Computed values

At the PBEsol level, In$_{2}$NP [R3m] shows a Debye temperature from elastic wave velocities of 288.3 K.
At the PBEsol level, ordered Ga$_{0.5}$Sc$_{0.5}$N [P3m1] (on the lattice of GaAlN2) shows an average nearest-neighbour interatomic distance of 1.891 angstrom and a mean bond length between the Sc site and its 4 nearest neighbours of 1.961 angstrom.
According to r2SCAN, yttrium gold silicide (YAu$_{2}$Si$_{2}$) [I4/mmm] has a mass per unit volume of 9.74 g/cc, a cohesive energy of 4.66 eV per atom and a DOS at the Fermi level of 0.23 per eV per atom.
At the r2SCAN level, CaMn2P2 [I4/mmm] shows a magnetization M of 0.00 μ_B/atom.
At the HSE06 level, BaSrHf2O6 [Imm2] shows a calculated minimum direct energy gap of 5.54 eV.
At the r2SCAN+rVV10 level, Pb$_{2}$SbI [R$\bar{3}$m] shows a ΔH$_{f}$ of -0.33 eV per atom.
At the PBE level, yttrium beryllium boride (Y$_{3}$BeB$_{5}$) [P$\bar{6}$2m] shows a B$_{0}$ of 143 GPa.
According to rev-vdW-DF2, strontium zirconium nitride (SrZrN$_{2}$) [R$\bar{3}$m] has a ΔH$_{f}$ of -1.53 eV per atom.
According to r2SCAN+rVV10, TlBaBiSnTe5 [Cmc21] has a B$_{0}$ of 26 GPa.
At the PBE level, Ru$_{2}$SnTeS$_{2}$ [P2$_{1}$] shows a ΔH$_{f}$ of -0.38 eV per atom.
According to DD-r2SCANH, LiClO$_{4}$ [F$\bar{4}$3m] has a calculated E$_{g}$ of 11.97 eV.
According to PBEsol, zirconium molybdenum nitride (ZrMoN$_{2}$) [P$\bar{3}$m1] (+1% biaxial strain in the (11-20) plane) has a DOS within ~0.2 eV of E$_{F}$ of 0.318 states/eV per atom.
According to r2SCAN, SbSI [C2/m] has a m*$_{e}$ along the lightest axis of 0.33 m_0, an electron effective mass in the heaviest direction of 5.38 m_0, a m*$_{DOS}$,e of 1.13 m_0, a vertical energy gap from the conduction band edge to the next band up of 0.39 eV, a smallest splitting between the lowest and next conduction bands near the conduction band minimum of 0.22 eV and a minimum eigenvalue of the hole effective-mass tensor of 0.92 m_0.
At the PBEsol level, zinc blende ZnSe [F$\bar{4}$3m] (at 1 GPa) shows a B$_{0}$ of 70 GPa. In experiments on ZnSe (F-43m) at ambient pressure, the bulk modulus is 62.4 GPa.
At the PBEsol level, ordered Cd$_{0.5}$Zn$_{0.5}$S [R3m] (remark: without LO-TO splitting) shows a highest Γ-point phonon frequency of 325 1/cm.
According to r2SCAN+U fit to orders, nickel iron vanadium oxide (NiFeVO$_{4}$) [Imma] (transition: Curie) has a T$_{C}$^MFA (total-energy mapping) of 563 K, a paramagnetic Curie temperature θ$_{p}$ by total-energy mapping of magnetic orders of -624 K, a magnon bandwidth from energy mapping of 123 meV and a spin-wave stiffness D from energy mapping of 1586 meV Å².
At the r2SCAN level, ordered Rb$_{0.5}$Li$_{0.5}$Br [Cmcm] shows a ΔH$_{f}$ of -1.87 eV per atom.
At the HSE06 level, intermetallic Th$_{3}$Zr$_{2}$Pt$_{5}$Sn$_{5}$ [P3m1] shows a calculated minimum direct energy gap of 0.49 eV.
At the HSE06 level, lutetium indium fluoride (Lu$_{2}$InF$_{7}$) [Cmmm] shows a calculated E$_{g}$ of 5.21 eV.
According to WC, zinc-blende BP [F-43m] (-4.5% biaxial strain in the (111) plane, other dimensions held) has a calculated E$_{g}$ of 0.65 eV. Experimentally, unstrained BP (F-43m) has a band gap of 2.0 eV (298 K).
According to PBE, cesium lead oxide (Cs$_{2}$PbO$_{3}$) [Cmc2$_{1}$] has a cell volume per atom of 23.7 Å3/atom.
According to r2SCAN, actinium osmium oxide (AcOsO$_{4}$) [Cmc2$_{1}$] has a mass per unit volume of 9.73 g/cc and a cohesive energy of 6.14 eV per atom.
According to r2SCAN, scandium gallium fluoride (ScGaF$_{6}$) [R$\bar{3}$] has a ΔH$_{f}$ of -3.59 eV per atom.
At the r2SCAN+rVV10, from the Fermi surface level, CaTl2 [P63/mmc] shows a mean plasma frequency of 2.78 eV.
At the PBE level, hafnium vanadium nitride (Hf$_{2}$VN$_{3}$) [I4/mmm] shows a magnetization M of 0.25 μ_B/atom.
According to SevenNet-0 (machine-learned potential), hafnium titanium nitride (HfTi$_{2}$N$_{3}$) [P$\bar{3}$m1] has a ΔH$_{f}$ of -1.79 eV per atom.
At the LDA level, GaAlSb2 [P-4m2] (+1% uniaxial strain along [110]) shows a lowest zone-center optical phonon frequency (negative if imaginary) of 57.97 1/cm.
At the WC level, Ti2MoCN2 [P3m1] shows a DOS within ~0.2 eV of E$_{F}$ of 0.461 states/eV per atom.
At the r2SCAN+U level, actinium nickel manganese oxide (Ac$_{2}$NiMnO$_{6}$) [Fm$\bar{3}$m] shows a mass per unit volume of 9.10 g/cc and a ΔE vs. competing phases of -47 meV atom⁻¹.
At the Boltzmann equation in PET-MAD (on a structure that the potential relaxed and DFT didn't) level, CdCN$_{2}$ [R$\bar{3}$m] (temperature: 300) shows a cutoff MFP giving half of the total lattice thermal conductivity at 300 K by the BTE with a machine-learned force field of 19.3 nm.
At the r2SCAN level, niobium cobalt boride (NbCoB) [Pnma] (no spin) shows a mass per unit volume of 8.31 g/cc, a cohesive energy of 6.30 eV per atom and a DOS at the Fermi level of 0.75 per eV per atom.
At the r2SCAN+D3(BJ) level, a 2D sheet of magnesium chloride (MgCl$_{2}$) [Pmma] (1 layer) shows an energy of cleavage of 0.20 J/m².